Calculated properties

Mn3P (I-4) by PBEsol+DMFT => electronic heat capacity coefficient γ 26.840 mJ/(mol K²) [measured: Sommerfeld coefficient = 104 mJ/(mol K²)]